Computed values

At the DFT-HSE06 level, SnIn4MnS8 (No. 160) shows a calculated bandgap of 0.0 eV.

According to r2SCAN+rVV10, Li3IBr2 (No. 9) has a formation energy relative to the convex hull of 17 meV atom⁻¹, a crystal binding energy relative to isolated atoms of 3.14 eV per atom, a crystal density of 3.17 g/cm³ and a SOC-corrected formation energy of -1.589 eV per atom.

According to r2SCAN+rVV10, Bi2SnSr (No. 123) has a V/N of 31 Å³/atom.

At the DFT-HSE06 level, ZrLa2MgO6 (No. 148) (+1.5% (0001) biaxial strain, out-of-plane dimension fixed) shows an energy at which optical absorption first reaches 10 per micrometre of 6.530 eV, an optical reflectivity at a wavelength of 589 nm of 11.37 %, a 589 nm refractive index of 2.017, an extinction coefficient κ (λ = 589 nm) of 0.000, a 193 nm refractive index of 2.800 and an extinction coefficient κ (λ = 193 nm) of 0.082.

At the AM05 level, NiCu3RuCoW2 (No. 12) shows an average DOS within approximately ±0.4 eV of the Fermi level of 1.063 states/eV per atom, a DOS spin polarization near E_F of 7.09 % and a maximum local spin moment of 0.649 μB.

At the r2SCAN+U level, Ba2Mn2TiSi2O9(PO4) (P-1) shows an elastic stiffness C44 of 31.3 GPa, an elastic stiffness C55 of 35.3 GPa, an elastic stiffness C66 of 42.0 GPa, an elastic stiffness C14 of 7.2 GPa, an elastic stiffness C15 of 4.2 GPa and an elastic stiffness C16 of 3.1 GPa.

At the HSE06+D3(BJ) level, C5H5Br5 (No. 14) (pressure: 4 GPa) shows a calculated lowest direct bandgap of 4.719 eV.

According to HSE06 + SOC, electrons in the conduction band of SnCs2As2 (No. 72) has a Seebeck coefficient at 300 K and a carrier concentration of 1e+18 cm⁻³ of -502 uV/K, a Seebeck coefficient at 300 K and a carrier concentration of 1e+19 cm⁻³ of -333 uV/K, a Seebeck coefficient at 300 K and a carrier concentration of 1e+20 cm⁻³ of -219 uV/K and a Seebeck coefficient at 300 K and a carrier concentration of 1e+21 cm⁻³ of -89 uV/K.

According to DFT-r2SCAN, Al9Co8Ti13 (No. 160) has a bulk resistivity times mean free path along the axis where the product is largest of 89.9 ×10⁻¹⁶ Ω m² and a spin polarization P of the electric current of -14 %.

At the optB88-vdW level, CuNiAgTa (No. 119) (lattice parameters set to TaRhNiCu values) shows an average DOS within approximately ±0.2 eV of the Fermi level of 1.006 states/eV per atom, a Fermi-surface average of v_F of 1.943 10⁵ m/s and a maximum local spin moment of 0.000 μB.

According to r2SCAN+rVV10 with HSE06 band edges, P213 RhSi(100) on P42/mnm ZnSb2O6(100) (remark: this method failed a lab check: a barrier's change between two metals on one substrate) has a Φ_Bn of -0.0459 eV and a Φ_Bp of 2.86 eV.

According to DFT-r2SCAN, monoclinic Nb2SrO6 has a magnetic moment of 0.0 μB/atom.

At the DFT-r2SCAN level, Al2Ni7Ba3 (No. 166) shows a V/N of 19 Å³/atom.

According to PBEsol+DMFT, CuAgNiCo (No. 25) (uniaxial strain ∥ [001]: -1%) has a max. long-lived d moment (PM state) of 1.373 μB, a largest instantaneous d-shell moment m_inst of 1.756 μB and a m*/m_band of 4.168.

At the DFT-r2SCAN level, Co2FeZr (No. 166) shows an elastic stiffness C11 of 225 GPa, an elastic stiffness C12 of 120 GPa, an elastic stiffness C13 of 101 GPa, an elastic stiffness C33 of 297 GPa, an elastic stiffness C44 of 61.5 GPa and an elastic stiffness C14 of 10.7 GPa.

At the DFT-r2SCAN level, Al4AgPt3La2 (No. 115) shows a lightness (L*) of 80, an a* (CIELAB colour) of 3, a CIE 1976 b* coordinate of 5 and a CIELAB chroma of 5.

According to DFT-r2SCAN, Ga3Pd7 (No. 12) has a free-carrier plasma frequency of 3.9 eV, a ⟨v_F²⟩^(1/2) of 0.54 ×10⁶ m/s, a logarithmic moment ω_ln of the Eliashberg function of 11 meV, an α²F(ω)/ω-weighted RMS phonon energy of 14 meV, an EPC constant λ × second moment of the phonon energy ⟨ω²⟩ of 49 meV² and a λ-weighted median phonon energy of 11 meV.

According to DFT-r2SCAN, GaAu6Ag (No. 123) has a number of electrons in occupied 4p states per Ga atom of 2.4 and a band center ε_4p − E_F of occupied Ga states of -4.44 eV.

According to DFT-r2SCAN, Ga3Co5Mn2 (No. 166) has a magnetic moment of 0.0 μB/atom.

According to DFT-r2SCAN, Lu2Ca (No. 227) has a bare intraband plasma frequency ħω_p of 2.47 eV, a ħω of the lowest plasmon of 11.51 eV, a LSPR quality factor −ε′/ε″ (λ = 633 nm) of 0.51, a solar absorptance of an opaque sample of 40 %, a luminous transmittance of a 10 nm thick film of 34 % and an average interband ε₂ between 800 and 2500 nm of 30.

According to r2SCAN with HSE06 band edges, Ti vacancy in BaTi2O5 (Pnma) (site 4c at 0.15 0.25 0.59) has a number of unpaired electrons in the +3 charge state of 1, a number of unpaired electrons in the +2 charge state of 0.00, a number of unpaired electrons in the +1 charge state of 1, a number of unpaired electrons in the 0 charge state of 0.00 and a number of unpaired electrons in the -1 charge state of 1.

According to r2SCAN+rVV10, Gd2H2I3Br (No. 156) has a principal EFG component V_zz at the Br site of 2.02 ×10²¹ V/m², an EFG asymmetry parameter η at the Br site of 0.01, an absolute value of the nuclear quadrupole coupling constant of bromine of 15.1 MHz and a frequency of the uppermost Br NQR line of 7.55 MHz.

At the DFT-r2SCAN level, NiTmGe (No. 62) shows a B_0 of 122 GPa.

According to DFT-r2SCAN, In2B3N5 (No. 119) (pressure: 2 GPa) has a min. optical phonon freq. at Γ (imag. as negative) of 37.76 cm^-1.

At the DFT-r2SCAN level, TiTaB4 (Immm) shows a bare intraband plasma frequency ħω_p of 7.04 eV, a smallest principal value of unscreened ħω_p of 6.93 eV, a ħω of the lowest plasmon of 23.49 eV, a LSPR quality factor −ε′/ε″ (λ = 633 nm) of 0.38, a solar absorptance of an opaque sample of 36 % and a luminous transmittance of a 10 nm thick film of 30 %.

At the PET-MAD-S 1.6 (machine-learned potential) level, In4PN3 (No. 8) shows an E_form of -0.1 eV per atom.

At the r2SCAN+rVV10 level, a (11-20)-oriented CdHgMg2Te4 surface (No. 160) shows a surface energy σ of 0.4 J/m2.

According to r2SCAN+U, CrAlCl6 (No. 5) (remark: the magnetic order is undecided) has a magnetic moment of 0.4 μB/atom.

At the DFT-r2SCAN level, IrMn3 (No. 194) shows a modulus of rigidity of 56 GPa.

According to DFT-r2SCAN, C14 ScFe2 (P63/mmc) has a magnetization of 0.91 T and a spin polarization P at the Fermi energy of -50 %. Experimentally, it has a net moment of 0.773 μB/atom (at 4 K, from magnetisation isotherms, on a powder).

At the evGW0@r2SCAN level, SrCu2SiS4 (I-4) shows a calculated bandgap of 2.4 eV. Measurements on SrCu2SiS4 (trigonal) find a band gap of 3.4 eV.

According to DFT-r2SCAN, NbAgO3 (No. 161) has a mean net atomic charge of Ag from Bader analysis of 0.72 e, a mean net atomic charge of Nb from Bader analysis of 2.87 e and a mean net atomic charge of O from Bader analysis of -1.20 e.